Measured properties

GeP (I4mm, Z = 2, powder, X-ray diffraction) | measured | unit-cell volume 70 Å³
Pb3Zn3(TeO6)(VO4)2 (trigonal, P321, 23 atoms per cell, X-ray diffraction) | measured | unit-cell volume 333 Å³
Ce (Fm-3m, 4 atoms per cell, diffraction) | measured | unit-cell volume 138 Å³
CsCl (β (B1), Fm-3m, 8 atoms per cell, above 730 K) | measured | unit-cell volume 358 Å³
ZnH6C4N3F (R-3c, hexagonal axes, 270 atoms per cell, 293 K, diffraction) | measured | unit-cell volume 3020 Å³
C8H7Co2O6P (Cc, 96 atoms per cell, 293 K, diffraction) | measured | unit-cell volume 953 Å³
CdC6O4N8H6 (C2/c, 100 atoms per cell, 296 K, diffraction) | measured | unit-cell volume 1090 Å³
V2CoH4C4N2O6 (C2/c, 76 atoms per cell, 293 K, diffraction) | measured | unit-cell volume 835 Å³
CoH4SO6 (Cmc21, 144 atoms per cell, 298 K, diffraction) | measured | unit-cell volume 1360 Å³
NaCr2O4 (Pnma, 28 atoms per cell, 5 K, time-of-flight neutron powder diffraction) | measured | unit-cell volume 272 Å³
NbF4 (I4/mmm, 10 atoms per cell, single crystal, 293 K, single-crystal X-ray diffraction) | measured | unit-cell volume 136 Å³
BaCINO (Pnma, 20 atoms per cell, 298 K, diffraction) | measured | unit-cell volume 470 Å³
LuRh (Pm-3m, Z = 1, diffraction) | measured | unit-cell volume 37 Å³
OsTe2 (C2, Pa-3, 12 atoms per cell) | measured | unit-cell volume 265 Å³
Gd3Al5O12 (garnet, Ia-3d, 160 atoms per cell) | measured | unit-cell volume 1780 Å³
FeSn2 (Fe2B type, I4/mcm, Z = 4) | measured | unit-cell volume 225 Å³
Co3O4 (spinel, Fd-3m, Z = 8) | measured | unit-cell volume 528 Å³
PBr2N (P42/n, Z = 8, diffraction) | measured | unit-cell volume 774 Å³
CePdBi (F-43m, Z = 4, powder, X-ray diffraction) | measured | unit-cell volume 317 Å³
Ni6MnO8 (cubic, Fm-3m, 60 atoms per cell, powder X-ray diffraction) | measured | unit-cell volume 573 Å³
Rb2TiCu2S4 (P42/mcm, Z = 2, 153 K, diffraction) | measured | unit-cell volume 413 Å³
Co(ReO4)2 (trigonal, P-3m1, 11 atoms per cell) | measured | unit-cell volume 174 Å³
Pd5InAs (tetragonal, P4/mmm, 7 atoms per cell) | measured | unit-cell volume 109 Å³
Cu2ZnSnS4 (tetragonal, I-4, 16 atoms per cell) | measured | unit-cell volume 320 Å³